Calculated properties

| Formula | Space group | System | Theory | Remark | Result | expt. |
|---|---|---|---|---|---|---|
| C38Si62 glass (2.280 g/cc) | - | - | r²SCAN with HSE06's shift | a learned potential made the glass; this method failed a lab check: refractive index | n (λ = 633 nm) 3.152 | - |
| Ta2Ir2AlSb | I-42d | - | DFT (r2SCAN) | - | bulk modulus K 199 GPa | - |
| Bi2TeO6 | P21/c | - | DFT (r2SCAN) | - | energy separation between the two highest valence bands 0.00 eV | - |
| TiPd8Cu2 | C2/m | - | DFT (r2SCAN) | - | bulk modulus K 182 GPa | - |
| Pd3NiSi3Ge | Pm | - | DFT (r2SCAN) | - | mean density of states in a window of roughly ±0.4 eV centred on E_F 0.280 states/eV per atom; alloy formation enthalpy from the Pm parent compounds Pd3NiGe4 and Pd3NiSi4 3.133 meV/atom | - |
| BiCuO(AsO4) | P-1 | - | DFT (r2SCAN) | - | enthalpy of formation -1.23 eV per atom | - |
| galaxite (MnAl2O4) | - | temp. 600 K | r²SCAN+U | - | median free path of the heat carriers 20 nm; v_median of heat-carrying phonons 4.1 km/s; median relaxation time of heat-carrying phonons 4.5 ps | - |
| Mg2Ir3In | Cmmm | - | DFT (r2SCAN) | - | L* 76; a* value 0.00; CIE b* 1; C* value in CIELAB color space 1 | - |
| Sc2Ag4In3 | P-3m1 | - | DFT (r2SCAN) | - | interband ε_2 at 3 eV 14; interband ε_2 at 5 eV 5.2 | - |
| TeSe3O | P1 | - | hybrid DFT (HSE06) | - | calculated energy band gap 2.03 eV | - |
| Y5CuS4 | C2/m | - | DFT (r2SCAN) | - | enthalpy of formation -1.86 eV per atom | - |
| Ba2PtIrN2 | Pmmm | - | DFT (r2SCAN) | - | real permittivity ε′ at 633 nm 0.25; imaginary part of the relative permittivity at 633 nm 4.8 | - |
| Au4AlSn | C2/m | - | DFT (r2SCAN) | - | enthalpy of formation -0.14 eV per atom | - |
| YAlC | Cmcm | - | r²SCAN + spin-orbit coupling | The undoped crystal's own electrons and holes change the coefficient by 10 μV/K or more up to 10²¹ per cm³ at 300 K, up to 10²¹ at 600 K and up to 10²¹ at 900 K, and the second set's often at heavier doping and lower temperature too. Those values, of which some even have their sign reversed, hang on the overlap, and on giving electrons and holes the same relaxation time. r2SCAN can close a real gap. HSE06 gives these bands no gap | intrinsic thermopower at 300 K -9 uV/K; intrinsic thermopower at 600 K -15 uV/K; intrinsic thermopower at 900 K -17 uV/K | - |
| In3SeF7 | P3m1 | - | r²SCAN+rVV10 | - | volume 20.7 Å^3/atom | - |
| YTeO3(NO3) | Cmce | holes in the valence band | r²SCAN + spin-orbit coupling | - | thermoelectric power (TEP) at 300 K with doping of 1e+18 per cubic centimetre 647 uV/K; thermoelectric power (TEP) at 300 K with doping of 1e+19 per cubic centimetre 448 uV/K; thermoelectric power (TEP) at 300 K with doping of 1e+20 per cubic centimetre 253 uV/K; thermoelectric power (TEP) at 300 K with doping of 1e+21 per cubic centimetre 79 uV/K | - |
| Sr2Al | C2/m | (100) surface, ending in Sr over Sr and Al | DFT (r2SCAN) | - | outward displacement of the outermost Sr atoms relative to the slab centre -0.07 angstrom | - |
| Sm3NbO7 | P21/c | - | DFT (r2SCAN) | 4f moments left out | net magnetization 0.00 Bohr magnetons per atom | - |
| Ag2ZnGeSe4 | I-42m | - | PET-OMat-S (machine-learned potential) | - | volume 25.7 Å^3/atom | - |
| YZn2Ge | P4/mmm | biaxial ε_∥ = +1.6%, (001) plane | DFT (PBEsol) | - | volume 18.5 Å^3/atom | - |
| CuGeTeO6 | C2/c | - | DFT (r2SCAN) | - | electron effective mass 11.00 m0 | - |
| Cs2CuRuCl6 | P-3m1 | - | r²SCAN+rVV10 | - | abs(C_Q) for Cu 39.2 MHz; highest pure quadrupole resonance frequency of copper 19.6 MHz; main component V_zz of the EFG tensor at Ru 15.2 ×10²¹ V/m²; EFG asymmetry parameter η at the Ru site 0.00; abs(C_Q) for Ru 169 MHz; highest pure quadrupole resonance frequency of ruthenium 50.6 MHz | - |
| zircon-type NdCrO4 | - | - | hybrid DFT (HSE06) | 4f moments left out | max. atomic moment 0.75 Bohr magnetons; saturation magnetisation μ_0M_s 0.00 T; min(E_non-FM) − E_FM -16 meV per magnetic atom | ordered moment = 0.66 μB (for Cr, 2 K, powder neutron diffraction) |
| KAs4O6(N3) | P6/mmm | n-type carriers | r²SCAN + spin-orbit coupling | - | maximum power factor divided by relaxation time at 300 K with a Seebeck coefficient magnitude of at least 100 μV/K 3.3 ×10¹⁰ W/(m K² s); maximum power factor divided by relaxation time at 600 K with a Seebeck coefficient magnitude of at least 100 μV/K 9.4 ×10¹⁰ W/(m K² s) | - |
| Ag3NbSe2S2 | Cmm2 | chromium atom occupying a niobium lattice site | r²SCAN+rVV10 with HSE06 band edges | further charges may be stable | acceptor level (-/0) above E_v 0.68 eV; acceptor level (-/0) below E_c 1.60 eV | - |
| Sr2InTaO6 | C2/m | (11-1) surface, ending in Sr2O2 over O, from the bulk band edges | DFT (r2SCAN) | - | surface EA -0.11 eV | - |
| CdAlGaSe3Te | P1 | - | DD-RSH-CAM | - | calculated energy band gap 2.87 eV | - |
| Ca4RhAu | P4/mmm | - | DFT (r2SCAN) | - | luminous transmittance of a 10 nm thick film 40 %; width of the energy range where the principal components of Re ε differ in sign 0.00 eV; average interband contribution to Im(ε) in the 800–2500 nm range 29 | - |
| InSbSe3 | Pnma | Sb(3d) photoemission peak, reference: antimony, in space group 166 | DFT (r2SCAN) | - | binding energy relative to the valence band maximum 528.47 eV; XPS binding energy shift 0.27 eV; core-level binding energy shift due to initial-state effects -0.37 eV; final-state contribution to the core-level shift 0.64 eV | - |
| Ag3VTe4 | P-43m | - | r²SCAN and r²SCAN+rVV10 | - | maximum Pockels coefficient r_max 0.42 pm/V; maximum electro-optic figure of merit n³r 9.82 pm/V; max. EO figure of merit n³r/ε_r (ε_r parallel to the field) 1.06 pm/V; RI 2.868 | - |
| Ag3Sb | Pmmn | - | DFT (r2SCAN) | - | interband ε_2 at 0.5 eV 43; interband ε_2 at 0.75 eV 30; interband ε_2 at 1 eV 40; interband ε_2 at 1.25 eV 42; interband ε_2 at 1.5 eV 30; interband ε_2 at 2 eV 28 | - |
| Cu3Sn | P63/mmc | Ni substituting for Cu, 1 in 18 | DFT (r2SCAN) | - | mean density of states in a window of roughly ±0.4 eV centred on E_F 0.288 states/eV per atom | - |